| Element | First ionization energy (eV) |
|---|---|
| Nb | 6.76 |
| Mo | 7.09 |
| Tc | 7.12 |
| Ru | 7.36 |
| Rh | 7.46 |
| Pd | 8.34 |